Formula & Symmetry & System & Method & Remark & Result & experiment \\
\hline
CrTlO$_{3}$ & Pnma, no. 62 & - & HSE06 & - & highest magnetic moment on any atom 2.44 Bohr magnetons; saturation magnetization 0.00 T; energy advantage of parallel spin alignment over the best alternative arrangement -20 meV per magnetic atom & ordered moment = 2.46 μB (for Cr, 1.5 K, neutron powder diffraction) \\
vanadium dihydride & I4/mmm, no. 139 & - & r²SCAN & - & d(log moment)/d(log volume) 1.51; bulk modulus of elasticity 123 GPa & - \\
europium tantalate & C2/c, no. 15 & - & PBEsol & - & ΔE$_{f}$ -3.08 eV/atom & - \\
alpha-Zn2P2O7 & C2/c & - & r²SCAN shifted to the HSE06 gap & - & long-wavelength refractive index 1.68; high-frequency dielectric constant 2.81; index of refraction at 589 nm 1.69; long-wavelength birefringence 0.035; 589 nm birefringence 0.036; V-number 76 & - \\
PdRhFeMg & F$\bar{4}$3m, no. 216 & - & r²SCAN & - & ε$_{1}$ at 633 nm -0.11; ε″(633 nm) 21 & - \\
SnCdCuAgSe$_{4}$ & I$\bar{4}$, no. 82 & vacant Ag site (Va$_{Ag}$), under the most favorable growth conditions for the defect & r²SCAN+rVV10 with HSE06 band edges & - & formation energy with the Fermi level at midgap 0.42 eV & - \\
Al$_{2}$Ga$_{5}$Sb$_{7}$ & I$\bar{4}$m2, no. 119 & [001] axis strained uniaxially by +2.4% & PBEsol & doubtful: the gap is so narrow that the bands may be inverted & m$_{e}$* 0.02 m_e & - \\
Th$_{3}$Si$_{2}$ & P4/mbm, no. 127 & - & r²SCAN & - & volume 25.8 Å³ per atom & volume = 25.50 Å³/atom (diffraction) \\
Pb2Ac2O7 & Fd-3m & - & r²SCAN & - & average atomic basin volume of lead from Bader analysis 14.6 Å^3; average atomic basin volume of actinium from Bader analysis 21.5 Å^3; average atomic basin volume of oxygen from Bader analysis 14.9 Å^3 & - \\
U3Ni3Sn4 & I-43d & - & r²SCAN & - & ħω_p (intraband, unscreened) 1.24 eV; lowest plasmon energy 14.73 eV; solar absorptance at zero transmittance 47 %; luminous transmittance of a 10 nm thick film 28 %; mean imaginary dielectric constant ε₂ due to interband transitions at wavelengths of 800 to 2500 nm 37 & - \\
Al$_{2}$NbTi & P4/mmm, no. 123 & (3,3) superlattice & PBEsol & doubtful: the k-mesh, or the interpolation on it, may be too coarse & average DOS within approximately ±0.4 eV of the Fermi level 0.659 states/eV per atom & - \\
tetragonal SrFeRuAs2 & #119 & - & r²SCAN+SOC & - & Ru orbital moment for magnetization along [1 $\bar{1}$ 0] 0.011 Bohr magnetons; Ru orbital moment for magnetization along [110] -0.004 Bohr magnetons & - \\